Calculated properties

r2SCAN+U predicts that orthorhombic O5PW (Fddd) has a net magnetic moment of 0.00 μB per atom.

r²SCAN gives AcMnIO6 (P312) a net magnetic moment of 0.00 μB per atom.

r2SCAN+U predicts that triclinic K2Mn(SO4)2·4H2O (P-1) has a net magnetic moment of 0.20 μB per atom.

HSE06 predicts that Mn4Fe2GeSi (P-4m2) (at 4 GPa) (remark: doubtful: it relaxed to a cell whose proportions differ from the given one's by over 8%) has a net magnetic moment of 2.70 μB per atom.

PBEsol gives monoclinic AsCuP (P2_1/c) a net magnetic moment of 0.00 μB per atom.

r²SCAN predicts that monoclinic CNV6 (P2_1/c) has a net magnetic moment of 0.00 μB per atom.

r2SCAN+U predicts that orthorhombic C2CuO6Rb2 (Fdd2) has a net magnetic moment of 0.00 μB per atom.

HSEsol gives hexagonal Ba3Mn2O3S4 (P6_3) (on the lattice of Ba3V2O3S4) a net magnetic moment of 0.50 μB per atom.

HISS predicts that tetragonal BiSbU (P4/nmm) (+3.6% biaxial strain in the (001) plane, other dimensions held) has a net magnetic moment of 0.00 μB per atom.

r²SCAN gives orthorhombic cerium vanadium oxide CeV2O5 (Cmcm) a net magnetic moment of 0.00 μB per atom.

r²SCAN predicts that monoclinic STeZn2 (Cm) has a net magnetic moment of 0.00 μB per atom.

PBEsol gives orthorhombic Hf-Ti-Mn-Ir compound Hf3TiMn3Ir (Pmmm) a net magnetic moment of 0.15 μB per atom.

r²SCAN gives RbK(O2)3 (C2/m) a net magnetic moment of 0.00 μB per atom.

PBEsol predicts that the (001) surface of LuVO3 (Pnma) (7.7 Å film) has a net magnetic moment of 0.40 μB per atom.

r2SCAN+U gives monoclinic thallium copper carbonate (P2_1/c) a net magnetic moment of 0.00 μB per atom.

r²SCAN predicts that O3-potassium chromium disulfide has a net magnetic moment of 0.75 μB per atom.

PBEsol gives V2W2Os (I4/mmm) a net magnetic moment of 0.00 μB per atom.

r2SCANh predicts that cubic bismuth indium nitride BiIn26N27 (F-43m) has a net magnetic moment of 0.00 μB per atom.

r²SCAN gives monoclinic cesium mercury beryllium fluoride CsHgBeF6 (C2) a net magnetic moment of 0.00 μB per atom.

r²SCAN gives tetragonal Ca-La-Co-Sn compound CaLa2CoSn (P4/mmm) a net magnetic moment of 0.00 μB per atom.

r²SCAN predicts that rhombohedral scandium hafnium tungsten nitride Sc8Hf7WN16 (R-3m) has a net magnetic moment of 0.00 μB per atom.

r2SCAN+rVV10 gives Ag3Al2V3O12 (Ia-3d) a net magnetic moment of 0.00 μB per atom.

r²SCAN predicts that tetragonal Nb-Cu-Tl compound Nb3Cu2Tl2 (I4/mmm) has a net magnetic moment of 0.00 μB per atom.

r²SCAN predicts that trigonal Ta-Re-Os-In compound Ta2Re2OsIn (P-3m1) has a net magnetic moment of 0.00 μB per atom.

r2SCAN+rVV10 gives tetragonal Cl4Cs2CuI2 (I4/mmm) a net magnetic moment of 0.11 μB per atom.

r²SCAN gives rhombohedral titanium aluminum carbide Ti2Al4C5 (R-3m) a net magnetic moment of 0.00 μB per atom.

HSE06 gives triclinic zinc indium oxide Zn3In2O6 (P1) a net magnetic moment of 0.00 μB per atom.

r²SCAN gives monoclinic Cu3Ga2Ge5Ni8Zn (Pm) a net magnetic moment of 0.00 μB per atom.

r2SCAN+rVV10 gives monoclinic cerium ytterbium sulfide CeYb3S6 (P2_1/m) a net magnetic moment of 0.20 μB per atom.

r²SCAN gives rhombohedral V-W-Cr compound V2WCr6 (R-3) a net magnetic moment of 0.00 μB per atom.

TM predicts that cubic Fe-Sn compound Fe3Sn (Pm-3m) has a net magnetic moment of 1.73 μB per atom. Experiment gives Fe3Sn (P63/mmc) a net moment of 1.7 μB/atom (at 2 K, by SQUID magnetometry, on a single crystal).

r²SCAN predicts that VFeNi14 (P4/mmm) has a net magnetic moment of 0.68 μB per atom.